Computed values

| Compound | Space group | Case | Theory | Remark | Result | experimental value |
|---|---|---|---|---|---|---|
| La2Pt3CuZn4 | P-4m2 | - | r²SCAN | - | 5d-projected local density of states at the Fermi level per eV per lanthanum atom 0.86; 4f-projected local density of states at the Fermi level per eV per lanthanum atom 0.11; 5d-projected local density of states at the Fermi level per eV per platinum atom 0.22; 3d-projected local density of states at the Fermi level per eV per copper atom 0.10; 3d-projected local density of states at the Fermi level per eV per zinc atom 0.010 | - |
| tetragonal HgNa2O2 | I4/mmm | - | HSE | - | average volume per atom 16 Å³/atom | volume = 15.49 Å³/atom (diffraction) |
| InGeO3 | P-31m | self-trapped electron | r²SCAN | no self-trapped carrier was found | trapping energy 0.00 eV | - |
| trigonal MgS16Ti8 | P-3m1 | - | r²SCAN+rVV10 | - | shear modulus μ 33.9 GPa; Young's modulus E 82.7 GPa; Poisson's coefficient ν 0.22; crystal density 3.21 g/cm^3; hydrostatic bulk modulus 43.2 GPa; AU 2.3 | - |